Q: What does DFT-r2SCAN give for argyrodite Ag8SiSe6 [Pmn21]?
A: The volume is 22.1 Å³/atom.

Q: What does r2SCAN+rVV10 give for CsLiSeCl6 [P312]?
A: The volume is 30.6 Å³/atom.

Task: estimate the DFT-r2SCAN result for Ba2BiTaO6 [R-3] (at 5 GPa).
Answer: volume 15.2 Å³/atom

Q: What does DFT-r2SCAN give for Sn3SeTe2 [I4/mmm] (at 3 GPa)?
A: The volume is 29.0 Å³/atom.

Q: What does PET-OMat-S (machine-learned potential) give for Ba2PtNi3 [R-3m]?
A: The volume is 19.4 Å³/atom.

Task: estimate the r2SCAN+U+rVV10 result for CuPdCl6 [C2/m].
Answer: volume 21.7 Å³/atom

Task: estimate the r2SCAN+rVV10 result for silver dicyanamide [P3121].
Answer: volume 13.3 Å³/atom
In experiments on AgC2N3 (Pnma), the volume is 14.53 Å³/atom (diffraction).

Task: estimate the OFR2 result for AsAl3N2P2 [P3m1].
Answer: volume 15.7 Å³/atom

Task: estimate the rVV10 result for Ni3Sn4 [C2/m].
Answer: volume 18.8 Å³/atom
Measurements on it find a volume of 17.86 Å³/atom (diffraction).

Q: What does DFT-PBEsol give for In3Ga3P2Sb2As2 [C2]?
A: The volume is 26.3 Å³/atom.

Q: What does r2SCAN+rVV10 give for AlSnN [P-3m1]?
A: The volume is 19.0 Å³/atom.

Task: estimate the DFT-HSE06 result for Mn2CoAl [F-43m] (-3% biaxial strain in the (110) plane) (remark: doubtful: the run may have ended in a false, metastable or unconverged electronic or spin state).
Answer: volume 12.7 Å³/atom